crystal, symmetry, system, observed, method, remark, volume [Å³/atom]
RaSm50, I4/m, no spin, -, DFT-r2SCAN, -, 34.2
monoclinic Mg2CdTe3, Cc, -, -, DFT-r2SCAN, -, 34.3
tetragonal TlGaFe6, P4/mmm, -, -, DFT-r2SCAN, -, 13.2
Rh3Ga2Al2, R-3m, -, -, r2SCAN+SOC, -, 14.7
hexagonal TaSc2N3, P63/mmc, -, -, DFT-r2SCAN, -, 10.9
monoclinic InSc2Rb2Te6, C2/m, -, -, r2SCAN+rVV10, -, 36.1
trigonal ZrTlCsCl6, P-31c, -, -, r2SCAN+rVV10, -, 35.3
orthorhombic IrFe3Rb2As4, C222, -, -, DFT-r2SCAN, doubtful, 22.5
MgPbAsP, I212121, -, -, DFT-r2SCAN, -, 27.8
Hg2ZnCl4, Pnma, -, -, r2SCAN+rVV10, -, 28.5
Zr2Al3, Fdd2, -1% biaxial strain in the (001) plane, -, DFT-r2SCAN, -, 18.3
hexagonal LuNaO2, P63/mmc, pressurized to 4 GPa, -, DFT-r2SCAN, -, 12.7
orthorhombic Ag8VNb, Cmmm, -, -, DFT-PBEsol, -, 16.3
tetragonal SnBa4P4, P42/nmc, -, -, r2SCAN+rVV10, -, 32.8
VWO4, P-1, -, -, r2SCAN+U, -, 10.9
hexagonal Al3AuCa3Ge2, P-62m, -, -, r2SCAN+rVV10, -, 20.4
TiAl3-type Ga3Hf, -, -, volume 17.01 Å³/atom (diffraction), DFT-r2SCAN, -, 16.8
trigonal NiAuF6, P-3, -, -, DFT-PBEsol, -, 12.9
trigonal Ba3SSe2, P-3m1, -1% biaxial strain parallel to (11-20), -, DFT-r2SCAN, -, 35.0
orthorhombic PbBa, Cmcm, -, -, DFT-r2SCAN, -, 41.8
monoclinic Mo2Ti4C3P3, C2/c, -, -, DFT-r2SCAN, -, 12.5
rhombohedral Sb, R-3m, -, Sb (Pm-3m): volume 31.55 Å³/atom (diffraction), DFT (LDA), -, 31.1
tetragonal Mn4V4C, P4/mmm, -, -, DFT-r2SCAN, -, 12.2
trigonal AlIn5P5As, P3m1, -, -, DFT-r2SCAN, -, 25.2